We ran GGA-PBEsol on Ag2Co4NbTi in No. 115 and found that its volume per atom is 12.9 Å³/atom.
We ran r²SCAN on MgIn3Ru4O16 in P2 and found that its volume per atom is 11.4 Å³/atom.
We ran r²SCAN on CNS2Y4 in No. 10 and found that its volume per atom is 18.3 Å³/atom.
When Cs4H4S2TeSe in Cm is calculated with PET-MAD-S 1.6 (machine-learned potential), the volume per atom is 33.7 Å³/atom.
We ran SCAN+rVV10 on AgGaPd2 in No. 123 and found that its volume per atom is 14.9 Å³/atom.
When BeCdTe2 in No. 122 is calculated with HSE06+D3, the volume per atom is 26.6 Å³/atom.
We ran r²SCAN on AgLa2Pt2 in No. 127 and found that its volume per atom is 24.2 Å³/atom.
We ran r²SCAN on O12Ru3Sr4 in No. 31 and found that its volume per atom is 12.8 Å³/atom.
We ran r²SCAN+rVV10 on AlHLiO in No. 10 and found that its volume per atom is 11.3 Å³/atom.
When La6PSb2Se3 in No. 12 is calculated with r²SCAN+rVV10, the volume per atom is 30.3 Å³/atom.
We ran HSE06+D3 on In2GaSe2S in P3m1 (at 0.5 GPa) and found that its volume per atom is 26.7 Å³/atom.
We ran r²SCAN on NdCo3Si2 in P6/mmm and found that its volume per atom is 13.9 Å³/atom.
We ran r²SCAN+rVV10 on BaCa2Sb2 in No. 164 and found that its volume per atom is 38.5 Å³/atom.
We ran GGA-PBEsol on Ru3Al5 in C2/m and found that its volume per atom is 13.7 Å³/atom.
When LaMgAg in P-62m is calculated with r²SCAN, the volume per atom is 26.3 Å³/atom.
Measurements on unstrained Y2Si2O7 (C2/m) find a volume of 12.91 Å³/atom (100 K, diffraction). When β-yttrium pyrosilicate in No. 12 (biaxially strained by +1.5% in the (100) plane) is calculated with r²SCAN, the volume per atom is 13.3 Å³/atom.
We ran r²SCAN on HfZr3Mo8 in R3m and found that its volume per atom is 18.2 Å³/atom.
When GaMn2Y2 in No. 65 is calculated with r²SCAN+rVV10, the volume per atom is 19.3 Å³/atom.
We ran r²SCAN+rVV10 on C19H11Cl2N3O2S in No. 2 and found that its volume per atom is 11.0 Å³/atom.
Measurements on NaCdAs (Pnma) find a volume of 22.71 Å³/atom (diffraction). When NaCdAs in F-43m is calculated with r²SCAN+rVV10, the volume per atom is 23.1 Å³/atom.
When GaAlAsP in R3m is calculated with r²SCAN, the volume per atom is 21.6 Å³/atom.
When Bi4O11V2 in No. 1 is calculated with r²SCAN, the volume per atom is 14.0 Å³/atom.
When Sr4Au4In3Ag in P1 is calculated with GGA-PBEsol, the volume per atom is 25.5 Å³/atom.
We ran r²SCAN+rVV10 on LiMnNaS2 in No. 8 and found that its volume per atom is 18.6 Å³/atom.